Simulation summary

According to r²SCAN, V$_2$NiAl$_2$B$_2$ (#65) (-1% biaxial strain in the (001) plane) has a lattice parameter a of 2.929 Å, a lattice parameter b of 16.49 Å, a unit cell dimension c of 3.037 Å, a calculated density of 5.348 g/cm^3, an average nearest-neighbour interatomic distance of 2.146 Å and a d$_{min}$(V–first shell) of 2.217 Å.
At the r²SCAN level, CaNiGa$_3$Ge (#107) shows a G-modulus of 43.5 GPa, a tensile modulus of 110 GPa, a transverse contraction ratio of 0.27, a calculated density of 6.01 g/cm^3, a hydrostatic bulk modulus of 78.1 GPa and an elastic anisotropy index Aᵁ of 0.17.
According to a hybrid's calculation of manganese's light (HSE06 ΔSCF on r2SCAN+U's structure, scaled to measurement), SrCaBN$_2$F (#62) has an emission energy E$_{em}$ of Mn²⁺ of 2.09 eV.
At the r²SCAN level, Pd8AgTe2 (Cm) shows an average Pd Bader charge of -0.12 e, an average Ag Bader charge of 0.10 e and an average Te Bader charge of 0.42 e.
At the r2SCAN+rVV10 level, TiAl$_3$(001)/WSe$_2$(0001) (remark: this method failed a lab check: work of separation) shows an interface separation energy of 0.81 J/m².
According to r²SCAN, Li3Cu4F12 (Im-3) has a V/N of 11 Å3/atom.
According to PBEsol+DMFT, FeCo$_4$In$_5$ (#123) has a largest paramagnetic-state d-shell local moment at long times of 1.796 μ_B, a largest instantaneous d-shell magnetic moment of 2.272 μ_B and a QP mass enhancement of 2.829.
According to r2SCAN+rVV10, the 237Np Mössbauer parameters of FrAgNpSe$_3$ (#63) has a chemical isomer shift of neptunium with respect to NpAl$_2$ of 4 mm/s.
According to r²SCAN, Na$_3$Tl$_3$PdO$_8$ (#166) has an E above hull of 0.0 meV atom⁻¹, a cohesive energy E$_c$ of 3.52 eV atom⁻¹, a calculated density of 7.36 g/cm^3 and a ΔH$_f$ (incl. SOC) of -1.081 eV atom⁻¹.
According to HSE, chalcopyrite magnesium silicon arsenide (#122) has a calculated min. direct gap of 1.81 eV and a calculated fundamental gap including spin–orbit effects of 1.77 eV. As measured, it has a band gap of 1.83 eV and an optical gap of 1.83 eV (at an unstated temperature).
According to r2SCAN+rVV10, BaS3 (P21212) (remark: without LO-TO splitting) has a maximum zone-center phonon frequency (no LO-TO splitting) of 461 cm-1.
At the r²SCAN level, KAuH$_3$ (#139) shows a hole eff. mass (directional harmonic avg.) of 0.278 m_0.